DFT results

DFT-r2SCAN predicts that monoclinic Sm2HfN3 (space group C2/m) has a shear elastic modulus of 134 GPa and a Young's modulus of 326 GPa.
DFT-r2SCAN predicts that rhombohedral Mn3Fe26 (space group R3m) has a shear elastic modulus of 49 GPa and a Young's modulus of 133 GPa.
DFT-r2SCAN predicts that LaYScAlO6 (space group P21) has a shear elastic modulus of 100 GPa and a Young's modulus of 254 GPa.
DFT-r2SCAN predicts that tetragonal Y2Pt4CuSi3 (space group P-4m2) has a shear elastic modulus of 22.3 GPa, a Young's modulus of 64.1 GPa, a Poisson ratio (ν) of 0.43, a density ρ of 10.7 g cm⁻³, a bulk modulus of elasticity of 161 GPa and an AU of 28.
DFT-r2SCAN predicts that hexagonal Hf3NiRhPdAl3 (space group P-6) has a shear elastic modulus of 74.0 GPa, a Young's modulus of 192 GPa, a Poisson ratio (ν) of 0.30, a density ρ of 9.88 g cm⁻³, a bulk modulus of elasticity of 159 GPa and an AU of 0.67.
r2SCAN+U predicts that LiNi2O4 (space group Imma) has a shear elastic modulus of 68 GPa and a Young's modulus of 177 GPa.
r2SCAN+rVV10 predicts that monoclinic C12H8CoN4O2 (space group P21/c) has a shear elastic modulus of 13.6 GPa, a Young's modulus of 34.8 GPa, a Poisson ratio (ν) of 0.28, a density ρ of 1.80 g cm⁻³, a bulk modulus of elasticity of 14.1 GPa and an AU of 10.
DFT-r2SCAN predicts that Ni5Cu (space group P4/mmm) has a shear elastic modulus of 96.4 GPa, a Young's modulus of 251 GPa, a Poisson ratio (ν) of 0.30, a density ρ of 9.28 g cm⁻³, a bulk modulus of elasticity of 209 GPa and an AU of 0.89.
r2SCAN+U+rVV10 gives NiMn3O8 (space group R-3m) a shear elastic modulus of 53.2 GPa, a Young's modulus of 131 GPa, a Poisson ratio (ν) of 0.23, a density ρ of 4.73 g cm⁻³, a bulk modulus of elasticity of 46.3 GPa and an AU of 12.
r2SCAN+U predicts that monoclinic Mg(VO)2(PO4)2 (space group C2/m) has a shear elastic modulus of 52.2 GPa, a Young's modulus of 136 GPa, a Poisson ratio (ν) of 0.30, a density ρ of 3.30 g cm⁻³, a bulk modulus of elasticity of 112 GPa and an AU of 2.0.
DFT-r2SCAN gives monoclinic Sc4Mg5In (space group C2/m) a shear elastic modulus of 32.2 GPa, a Young's modulus of 80.2 GPa, a Poisson ratio (ν) of 0.25, a density ρ of 3.04 g cm⁻³, a bulk modulus of elasticity of 52.7 GPa and an AU of 3.8.
DFT-r2SCAN predicts that tetragonal Hf3TaRh2 (space group P4/mmm) has a shear elastic modulus of 58.1 GPa, a Young's modulus of 157 GPa, a Poisson ratio (ν) of 0.35, a density ρ of 14.2 g cm⁻³, a bulk modulus of elasticity of 175 GPa and an AU of 0.66.
DFT-r2SCAN predicts that orthorhombic Ca4ZnAl3 (space group Pmm2) has a shear elastic modulus of 21.4 GPa, a Young's modulus of 52.7 GPa, a Poisson ratio (ν) of 0.23, a density ρ of 2.35 g cm⁻³, a bulk modulus of elasticity of 26.6 GPa and an AU of 4.2.
DFT-r2SCAN gives tetragonal MgIr4Ge6 (space group I-42m) a shear elastic modulus of 77.5 GPa, a Young's modulus of 201 GPa, a Poisson ratio (ν) of 0.30, a density ρ of 10.7 g cm⁻³, a bulk modulus of elasticity of 166 GPa and an AU of 0.43.
DFT-r2SCAN gives monoclinic Ti(SeO3)2 (space group P21/c) a shear elastic modulus of 26.2 GPa, a Young's modulus of 66.4 GPa, a Poisson ratio (ν) of 0.27, a density ρ of 3.94 g cm⁻³, a bulk modulus of elasticity of 37.6 GPa and an AU of 4.7.
DFT-PBEsol gives Sc5Ge2Te2 (space group Cmce) a shear elastic modulus of 48 GPa and a Young's modulus of 121 GPa.
DFT-r2SCAN gives rhombohedral La2Mg16Al (space group R3m) a shear elastic modulus of 35 GPa and a Young's modulus of 81 GPa.
DFT-r2SCAN gives tetragonal V5GaB2 (space group I4/mcm) a shear elastic modulus of 156 GPa, a Young's modulus of 376 GPa, a Poisson ratio (ν) of 0.21, a density ρ of 6.29 g cm⁻³, a bulk modulus of elasticity of 215 GPa and an AU of 0.09.
r2SCAN+rVV10 gives monoclinic C14H8S4 (space group Cc) a shear elastic modulus of 6.0 GPa, a Young's modulus of 15.3 GPa, a Poisson ratio (ν) of 0.28, a density ρ of 1.65 g cm⁻³, a bulk modulus of elasticity of 10.9 GPa and an AU of 3.8.
DFT-r2SCAN gives orthorhombic SrAu2Al5 (space group Immm) a shear elastic modulus of 52.3 GPa, a Young's modulus of 131 GPa, a Poisson ratio (ν) of 0.25, a density ρ of 6.55 g cm⁻³, a bulk modulus of elasticity of 88.9 GPa and an AU of 0.06.
r2SCAN+rVV10 predicts that rhombohedral Rb3CuSe2 (space group R-3c) has a shear elastic modulus of 5.7 GPa, a Young's modulus of 15.6 GPa, a Poisson ratio (ν) of 0.36, a density ρ of 3.56 g cm⁻³, a bulk modulus of elasticity of 18.6 GPa and an AU of 0.38.
r2SCAN+rVV10 predicts that Rb12Th6P2Se17 (space group P1) has a shear elastic modulus of 16 GPa and a Young's modulus of 40 GPa.
DFT-r2SCAN predicts that tetragonal HgCo(SCN)4 (space group I-4) has a shear elastic modulus of 4.4 GPa, a Young's modulus of 11.3 GPa, a Poisson ratio (ν) of 0.29, a density ρ of 2.89 g cm⁻³, a bulk modulus of elasticity of 6.4 GPa and an AU of 3.4.
DFT-r2SCAN gives tetragonal KZn4As2P (space group P4/mmm) a shear elastic modulus of 20 GPa and a Young's modulus of 52 GPa.
DFT-PBEsol predicts that tetragonal Ti4MoC5 (space group I4/m) has a shear elastic modulus of 212 GPa and a Young's modulus of 512 GPa.
DFT-r2SCAN predicts that hexagonal Sc3RhGa5 (space group P-62m) has a shear elastic modulus of 69.0 GPa, a Young's modulus of 171 GPa, a Poisson ratio (ν) of 0.24, a density ρ of 6.27 g cm⁻³, a bulk modulus of elasticity of 108 GPa and an AU of 0.18.
DFT-r2SCAN predicts that tetragonal ZrNi2Si3 (space group I4/mmm) has a shear elastic modulus of 105 GPa and a Young's modulus of 261 GPa.
DFT-r2SCAN predicts that trigonal LaScPd2Si2 (space group P-3m1) has a shear elastic modulus of 57.0 GPa, a Young's modulus of 147 GPa, a Poisson ratio (ν) of 0.29, a density ρ of 6.48 g cm⁻³, a bulk modulus of elasticity of 112 GPa and an AU of 0.37.
DFT-r2SCAN predicts that monoclinic LiHgNpO5 (space group C2/c) has a shear elastic modulus of 19.8 GPa, a Young's modulus of 53.0 GPa, a Poisson ratio (ν) of 0.34, a density ρ of 7.34 g cm⁻³, a bulk modulus of elasticity of 50.8 GPa and an AU of 1.9.
r2SCAN+U gives orthorhombic CrNbO4 (space group Pbcn) a shear elastic modulus of 112 GPa, a Young's modulus of 292 GPa, a Poisson ratio (ν) of 0.30, a density ρ of 5.46 g cm⁻³, a bulk modulus of elasticity of 242 GPa and an AU of 0.45. Experiment gives CrNbO4 (alloy, P42/mnm) a bulk modulus of 180 GPa. Experiment gives CrNbO4 (alloy, P42/mnm) a shear modulus of 100 GPa and a Young's modulus of 253 GPa.
DFT-r2SCAN gives cubic Mn5GaS8 (space group F-43m) a shear elastic modulus of 18.9 GPa, a Young's modulus of 52.2 GPa, a Poisson ratio (ν) of 0.38, a density ρ of 3.78 g cm⁻³, a bulk modulus of elasticity of 75.5 GPa and an AU of 6.1.
r2SCAN+U gives CaLa2CrO6 (space group P-1) a shear elastic modulus of 45.2 GPa, a Young's modulus of 123 GPa, a Poisson ratio (ν) of 0.36, a density ρ of 5.88 g cm⁻³, a bulk modulus of elasticity of 142 GPa and an AU of 6.8.